1. ZnCs2Ge3S8 in No. 14: DFT (PBEsol) calculated minimum direct energy gap 2.05 eV
2. C10H4I2O3 in No. 2: r²SCAN+rVV10 effective mass of electrons 2.70 m₀
3. CuNi in No. 129: r²SCAN + spin-orbit coupling μ_orb of Ni (spins ∥ c) 0.047 μB, Ni orbital moment for magnetization along the a axis 0.050 μB
4. NdFeSi2 in Cmcm: DFT (r2SCAN) shortest Fe–Si distance 2.32 Å, distance between nearest silicon atoms 2.38 Å, shortest Nd–Si distance 3.11 Å
5. vacancy-ordered double perovskite Cs2PbCl6 in Fm-3m: DFT (PBEsol) cell volume per atom 31.2 Å³/atom [expt.: volume 31.57 Å³/atom (diffraction)]
6. Ti2Br3Cl3 in Pm: r²SCAN+U+rVV10 mh* along b 1.0 m₀, hole effective mass mh* at 5° from [100] 35 m₀
7. V3Zn2O8 in No. 166: r²SCAN+U energy offset ΔE to the next same-spin valence band 0.00 eV
8. PdTi7 in No. 139: DFT (r2SCAN) average QTAIM atomic volume of Ti 15.5 Å³, average QTAIM atomic volume of Pd 26.6 Å³
9. BiLu3O3 in No. 12: DFT (r2SCAN) modulus of elasticity in shear 49.9 GPa, Young's modulus E 130 GPa, Poisson's coefficient ν 0.31, volumetric mass density 10.5 g cm⁻³, bulk modulus of elasticity 111 GPa, universal anisotropy factor AU 0.28
10. RuCrNb2 in No. 123: DFT (r2SCAN) Nb 4d PDOS at EF (states/eV/Nb atom) 0.26, Cr 3d PDOS at EF (states/eV/Cr atom) 0.34, Ru 4d PDOS at EF (states/eV/Ru atom) 0.29
11. Al2InAs3 in No. 44, -2.4% biaxial strain in the (001) plane: DFT (r2SCAN) (remark: without LO-TO splitting) highest-frequency Γ mode without LO–TO splitting 371 cm^-1
12. CoIr3 in No. 44, spins up-up-down: hybrid DFT (HSE06) density of states N(E) averaged over approximately EF ± 0.4 eV 0.448 states/eV per atom, spin polarization near EF -0.57 %, largest local spin magnetic moment μ_spin 2.407 μB
13. LaCsP4O12 in No. 4: HSEsol formation enthalpy -2.67 eV per atom
14. Ti2NbTe2Se4 in No. 12: MS-PBEl calculated band-gap energy 0.00 eV
15. BiBa6Sb2Br3 in No. 12: rev-vdW-DF2 (remark: doubtful) mh* (harmonic average over directions) 0.516 m₀
16. Au3Ti4Zr2N3 in No. 15: DFT (r2SCAN) Zr 4d PDOS at EF (states/eV/Zr atom) 0.56, Ti 3d PDOS at EF (states/eV/Ti atom) 0.84, Au 5d PDOS at EF (states/eV/Au atom) 0.13, N 2p PDOS at EF (states/eV/N atom) 0.081
17. AuIrV6 in No. 200: DFT (r2SCAN) formation enthalpy -0.31 eV per atom
18. CuAuSeS3 in P21/m: DFT (r2SCAN) K0 43 GPa
19. Co2Pt2NiAl in C2/m, +3% uniaxial strain along [001]: DFT (PBEsol) cell volume per atom 12.6 Å³/atom
20. HfSe3(001) (P2_1/m) with a RbSmS2(0001) (R-3m) overlayer: r²SCAN+rVV10 work per unit area to separate the interface into two free surfaces 0.35 J/m2, d_min (film–substrate) 3.43 Å, interface dipole potential -3.15 eV
21. C7H14AgF3O3S4Si in P21: r²SCAN+rVV10 energy above the ground-state hull 321 meV atom⁻¹, cohesive energy (E_coh) 4.07 eV per atom, volumetric mass density 2.09 g cm⁻³
22. ZnBeTe2 in No. 115, +1.6% uniaxial strain along [110], other dimensions held: DFT (r2SCAN) mean nearest-neighbor separation 2.532 Å, distance from tellurium to the closest atom in its first coordination shell 2.497 Å, maximum first-shell bond length around tellurium 2.635 Å
23. Al2CuSi in No. 194: rMS-RPBEl cell volume per atom 15.4 Å³/atom
24. Cd5HgS2Te4 in P3m1: PET-OMat-S (machine-learned potential) C44 12.12 GPa, VRH Poisson's ratio 0.341, longitudinal sound velocity vl (polycrystalline) 3.152 km s⁻¹, transverse wave speed cT in a polycrystalline solid 1.548 km s⁻¹, Debye temperature (elastic) 161.5 K